Calculated properties

Calculations on Al₃GaN₄ in P3m1 (uniaxially strained by +2.4% along [0001], zero transverse strain) with DD-r2SCANH yield a theoretical band gap of 5.13 eV. When Al3GaN4 (alloy, P63mc) is measured, the band gap is 5.2 eV (film, doped, 295 K, photoluminescence).
With DFT (r2SCAN), we obtain for La2Al2Si in Cmcm a mean Bader charge (La) of 1.28 e, a mean Bader charge (Al) of -0.18 e and a mean Bader charge (Si) of -2.20 e.
Calculations on the (101̄0) surface plane of Tc₄ZrSc in P6₃mc with DFT (r2SCAN) yield a work function of 3.74 eV.
With DFT (r2SCAN), we obtain for PtCa₅Ge₂ in I4/mcm a wavelength (dip in reflectance) of 620 nm and a reflectance (dip in reflectance) of 31 %.